Computed values

Ba<sub>8</sub>AsN<sub>2</sub> (C2/m, #12) | r2SCAN+rVV10 | mean Bader basin volume (Ba) 60.1 Å³ | mean Bader basin volume (As) 51.1 Å³ | mean Bader basin volume (N) 26.1 Å³
Mg<sub>3</sub>MoPd<sub>12</sub> (P4/mmm, #123) | r²SCAN | interband ε2 (3 eV) 15 | interband ε2 (5 eV) 5.3
Ca<sub>2</sub>Pd<sub>3</sub>AuSi<sub>4</sub> (P-4m2, #115), neutral Pd vacancy defect (VPd) (site 3 of 3), 40 atoms per supercell | WC | density of states within about 0.4 eV of the Fermi level 0.470 states/eV per atom
ZnSnP<sub>14</sub> (Pnma, #62), S-on-P substitution (SP), Wyckoff position 8d at (0.14, 0.05, 0.12), chemical potential limit that minimizes the defect formation energy | r2SCAN with HSE06 band edges | formation energy with Fermi level in mid gap 0.97 eV
Ti<sub>3</sub>IrN (Imma, #74) | r²SCAN | interband ε2 (3 eV) 17 | interband ε2 (5 eV) 9.8
BaPd2Pt (R-3m) | r²SCAN | shear modulus 27.3 GPa | Young's modulus 75.4 GPa | Poisson ratio 0.38 | density 11.1 g/cm³ | hydrostatic bulk modulus 102 GPa | universal anisotropy index 2.0
antifluorite beryllium carbide | HSE06+D3 | volume 6.4 Å³/atom; vs measured: volume 6.77 Å³/atom (diffraction)
AgTaTeO<sub>6</sub> (P-31c, #163) | r²SCAN | electron density of states mass 1.1 m_e | effective density of conduction states at 300 K 2.8e+19 per cm³ | distance to the next conduction band 0.00 eV | hole mass 2.1 m_e | hole density of states mass 4.5 m_e | effective density of valence states at 300 K 2.4e+20 per cm³
a-Co<sub>0.56</sub>Al<sub>0.19</sub>Ga<sub>0.14</sub>Zr<sub>0.11</sub> | r²SCAN (remark: a learned potential made the glass) | harmonic heat capacity (100 K) 0.239 J/(g K) | harmonic heat capacity (150 K) 0.318 J/(g K) | harmonic heat capacity (200 K) 0.359 J/(g K) | harmonic heat capacity (250 K) 0.382 J/(g K) | harmonic heat capacity (300 K) 0.396 J/(g K) | harmonic heat capacity (400 K) 0.410 J/(g K)
C<sub>19</sub>H<sub>16</sub>ClNO<sub>3</sub> (P2<sub>1</sub>, #4) | r2SCAN+rVV10 | energy of formation -0.08 eV/atom
V4CoRh4 (I4/mmm) | r²SCAN | density 9.42 g/cm³
Mn<sub>5</sub>Cr<sub>3</sub>O<sub>16</sub> (Cm, #8) | HSE06 | theoretical least direct gap 2.12 eV
CdTe(110) on a Na<sub>3</sub>Sb(0001) substrate | r2SCAN+rVV10 with HSE06 band edges | valence offset (film less substrate) -0.79 eV | conduction offset (film less substrate) -0.38 eV
NiAl7 (Fm-3m) | r²SCAN | energy of formation -0.10 eV/atom
ZrTiSi (Pma2, #28), superlattice with a 2 + 2 repeat | PET-MAD-S 1.6 (machine-learned potential) | volume 17.8 Å³/atom
YNiB4 (I4/mmm) | r²SCAN | colour CIELAB (L*) 74 | colour CIELAB (a*) 1 | colour CIELAB (b*) 6 | colour CIELAB (C*) 6
Cs(NH<sub>3</sub>)NH<sub>2</sub> (Pnma, #62), holes | r2SCAN + SOC (remark: The holes are so heavy that they may hop rather than move in bands, which the calculation assumes) | highest power factor over relaxation time (300 K) 13 ×10¹⁰ W/(m K² s) | highest power factor over relaxation time (600 K) 15 ×10¹⁰ W/(m K² s) | highest power factor over relaxation time (900 K) 14 ×10¹⁰ W/(m K² s)
β-ferrous sulfate, temperature: 600 K | r2SCAN+U | lattice thermal conductivity (a) 1.7 W/(m K) | lattice thermal conductivity (b) 1.4 W/(m K) | lattice thermal conductivity (c) 1.4 W/(m K)
Ni<sub>2</sub>CoV<sub>3</sub>(PO<sub>4</sub>)<sub>6</sub> (P1, #1) | r2SCAN+U | electron density of states mass 19 m_e | effective density of conduction states at 300 K 2.1e+21 per cm³ | distance to the next conduction band of its spin 0.00 eV | distance to the conduction bottom of the other spin 0.00 eV | hole density of states mass 13 m_e | effective density of valence states at 300 K 1.2e+21 per cm³
ordered Hf<sub>0.5</sub>Ti<sub>0.5</sub>Se<sub>2</sub> (C2/m, #12), same cell size and shape as HfSnSe<sub>4</sub> | HSE06 | theoretical band gap 0.79 eV
Sc<sub>3</sub>GeN (Pm-3m, #221) | r²SCAN | density of states within about 0.2 eV of the Fermi level 0.561 states/eV per atom
LaNi<sub>2</sub>Ge (Cmcm, #63) | r²SCAN | volume 17.9 Å³/atom
Sr<sub>2</sub>RhIrSi<sub>2</sub> (P-4m2, #115) | r2SCAN+rVV10 | interband ε2 (3 eV) 6.0 | interband ε2 (5 eV) 4.1
Ba<sub>2</sub>TbSbO<sub>6</sub> (Fm-3m, #225) | r²SCAN (remark: 4f levels left out) | theoretical band gap 4.71 eV
Ba<sub>2</sub>Ac<sub>2</sub>S<sub>5</sub> (Cmce, #64) | HSE06 | theoretical least direct gap 3.06 eV | theoretical band gap with spin-orbit coupling 2.95 eV | theoretical least direct gap with spin-orbit coupling 2.98 eV
La2ZrSe5 (Pnma) | HSE06 | electronic permittivity 9.15 | refractive index 3.03 | birefringence 0.127 | reflectance below the gap 0.253 | electronic polarisability 34.6 Å³ per formula unit
Sr<sub>2</sub>Sc<sub>2</sub>(B<sub>2</sub>O<sub>5</sub>)(BO<sub>3</sub>)<sub>2</sub> (P-1, #2) | r²SCAN | energy of formation -3.17 eV/atom
Ga<sub>6</sub>Se<sub>7</sub> (P3m1, #156) | r2SCAN+rVV10 | density 5.15 g/cm³ | cohesive energy 3.49 eV/atom
CaH<sub>4</sub>I<sub>2</sub>O<sub>10</sub>·4H<sub>2</sub>O (C2/c, #15) | r2SCAN+rVV10 | quadrupole coupling size (I) 232 MHz | highest NQR line (I) 63.5 MHz
CeIn<sub>2</sub> (Imma, #74) | r²SCAN | mean Bader basin volume (Ce) 25.3 Å³ | mean Bader basin volume (In) 29.0 Å³
Cu<sub>2</sub>HfTe<sub>3</sub> (C2/m, #12), I-on-Te substitution (ITe), Wyckoff position 4i (0.42, 0, 0.64), at the chemical potential limit that most favours the defect | r2SCAN with HSE06 band edges | formation energy with Fermi level in mid gap 1.07 eV
OsHCl<sub>6</sub> (P-1, #2) | r2SCAN+rVV10 | largest spin moment within a sphere 1.48 μB